Computed values

FeBe₃ (space group #221)
functional: r2SCAN
largest atomic moment: 1.85 μB
magnetisation: 0.59 T
size of the spin polarisation at Fermi level: 57 %
lead of parallel spins over the best other order: 184 meV per magnetic atom

RbTlVO₃ (space group #11)
functional: r2SCAN+U
remark: the magnetic order is undecided
largest atomic moment: 0.72 μB
magnetisation: 0.10 T
lead of parallel spins over the best other order: 0.0 meV per magnetic atom

Ta₂NiO₄Se₂ (space group #12)
functional: r2SCAN+rVV10
largest atomic moment: 0.40 μB
magnetisation: 0.00 T
size of the spin polarisation at Fermi level: 16 %

Co₃In₂Ge₂ (space group #71)
functional: r2SCAN
largest atomic moment: 0.90 μB
magnetisation: 0.17 T
size of the spin polarisation at Fermi level: 17 %
lead of parallel spins over the best other order: 7 meV per magnetic atom

SrMgFe₂ (space group #139)
functional: r2SCAN
largest atomic moment: 3.13 μB
magnetisation: 0.76 T
size of the spin polarisation at Fermi level: 15 %
lead of parallel spins over the best other order: 18 meV per magnetic atom

NbVS3 (space group P-1)
functional: r2SCAN+rVV10
largest atomic moment: 1.85 μB
magnetisation: 0.00 T
size of the spin polarisation at Fermi level: 0.00 %
lead of parallel spins over the best other order: -5 meV per magnetic atom

La₂TiVO₆ (space group #14)
functional: r2SCAN
largest atomic moment: 1.74 μB
magnetisation: 0.00 T
size of the spin polarisation at Fermi level: 0.00 %
lead of parallel spins over the best other order: -51 meV per magnetic atom

Na(O₂)₂ (space group #10)
functional: HSE06
largest atomic moment: 0.55 μB
magnetisation: 0.00 T
lead of parallel spins over the best other order: -10 meV per magnetic atom

Y₇Cu₂Te₂ (space group #44)
functional: r2SCAN+rVV10
remark: the magnetic order is undecided
largest atomic moment: 0.16 μB
magnetisation: 0.00 T
size of the spin polarisation at Fermi level: 0.00 %
lead of parallel spins over the best other order: -1 meV per magnetic atom

FeNbTe2 (space group P3m1)
functional: r2SCAN+rVV10
largest atomic moment: 1.84 μB
magnetisation: 0.00 T
size of the spin polarisation at Fermi level: 0.00 %
lead of parallel spins over the best other order: -33 meV per magnetic atom

CoInF₇ (space group #44)
functional: r2SCAN+U+rVV10
largest atomic moment: 3.16 μB
magnetisation: 0.00 T
lead of parallel spins over the best other order: -44 meV per magnetic atom

BaSrTc₂O₆ (space group #139)
functional: HSE06
largest atomic moment: 1.60 μB
magnetisation: 0.00 T
lead of parallel spins over the best other order: -387 meV per magnetic atom

Hf₂MnIn (space group #123)
functional: r2SCAN
largest atomic moment: 0.23 μB
magnetisation: 0.00 T
size of the spin polarisation at Fermi level: 0.00 %
lead of parallel spins over the best other order: -55 meV per magnetic atom

Al₂VO₅ (space group #63)
functional: r2SCAN+U
remark: the magnetic order is undecided
largest atomic moment: 0.79 μB
magnetisation: 0.15 T
lead of parallel spins over the best other order: 0.0 meV per magnetic atom

CrWO4 (space group C2/m)
functional: r2SCAN
largest atomic moment: 2.34 μB
magnetisation: 0.00 T
lead of parallel spins over the best other order: -38 meV per magnetic atom

CuFeRh₂O₅ (space group #187)
functional: r2SCAN+U+rVV10
remark: the magnetic order is undecided
largest atomic moment: 3.66 μB
magnetisation: 0.00 T

Mn₃Sb₈ (space group #15)
functional: r2SCAN
largest atomic moment: 3.87 μB
magnetisation: 0.44 T
size of the spin polarisation at Fermi level: 93 %
lead of parallel spins over the best other order: 4 meV per magnetic atom

Co₃In₂P₄ (space group #6)
functional: r2SCAN+rVV10
remark: the magnetic order is undecided
largest atomic moment: 0.32 μB
magnetisation: 0.04 T
size of the spin polarisation at Fermi level: 15 %

Mn₂FeB₄ (space group #47)
functional: r2SCAN
largest atomic moment: 2.43 μB
magnetisation: 1.38 T
size of the spin polarisation at Fermi level: 26 %
lead of parallel spins over the best other order: 20 meV per magnetic atom

La3Os2O10 (space group C2/m)
functional: r2SCAN
largest atomic moment: 0.67 μB
magnetisation: 0.00 T
lead of parallel spins over the best other order: -3 meV per magnetic atom

Sc11Mg9Rh4 (space group Cmmm)
functional: r2SCAN
remark: the magnetic order is undecided
largest atomic moment: 0.29 μB
magnetisation: 0.02 T
size of the spin polarisation at Fermi level: 1 %
lead of parallel spins over the best other order: 0.0 meV per magnetic atom

CsIr₂O₆ (space group #227)
functional: r2SCAN
remark: the magnetic order is undecided
largest atomic moment: 0.51 μB
magnetisation: 0.08 T
size of the spin polarisation at Fermi level: 24 %
lead of parallel spins over the best other order: -6 meV per magnetic atom

Cu₈Ga₇RhO₁₆ (space group #1)
functional: r2SCAN
remark: the magnetic order is undecided
largest atomic moment: 0.73 μB
magnetisation: 0.06 T
lead of parallel spins over the best other order: -1 meV per magnetic atom

CaCu₃Ru₄O₁₂ (space group #204)
functional: r2SCAN
largest atomic moment: 0.94 μB
magnetisation: 0.29 T
size of the spin polarisation at Fermi level: 100 %

MnAuSn (space group F-43m)
functional: r2SCAN
largest atomic moment: 4.25 μB
magnetisation: 0.77 T
size of the spin polarisation at Fermi level: 24 %
lead of parallel spins over the best other order: 112 meV per magnetic atom
expt.: ordered moment = 3.8 μB (for Mn), saturation moment per atom = 1.267 μB (saturation magnetisation)

NiHf₂O₅ (space group #9)
functional: r2SCAN+U
largest atomic moment: 1.67 μB
magnetisation: 0.00 T
lead of parallel spins over the best other order: -11.2 meV per magnetic atom

CeCrGe₃ (space group #194)
functional: r2SCAN
largest atomic moment: 2.73 μB
magnetisation: 0.00 T
size of the spin polarisation at Fermi level: 0.00 %
lead of parallel spins over the best other order: -28 meV per magnetic atom

YRuVO₆ (space group #2)
functional: r2SCAN
largest atomic moment: 0.67 μB
magnetisation: 0.00 T

Cs4Au (space group Cmmm)
functional: r2SCAN+rVV10
remark: the magnetic order is undecided
largest atomic moment: 0.02 μB
magnetisation: 0.02 T
size of the spin polarisation at Fermi level: 9 %

FeCo₄Al (space group #12)
functional: r2SCAN
largest atomic moment: 2.99 μB
magnetisation: 1.64 T
size of the spin polarisation at Fermi level: 60 %
lead of parallel spins over the best other order: 58.6 meV per magnetic atom

Hg₁₅Cd₁₆NiO₁₆Se₁₆ (space group #1)
functional: r2SCAN
remark: the magnetic order is undecided
largest atomic moment: 1.39 μB
magnetisation: 0.02 T
lead of parallel spins over the best other order: 0.0 meV per magnetic atom

Fe₁₇Ti₁₁O₄₂ (space group #1)
functional: r2SCAN+U
largest atomic moment: 3.97 μB
magnetisation: 0.70 T
lead of parallel spins over the best other order: -55 meV per magnetic atom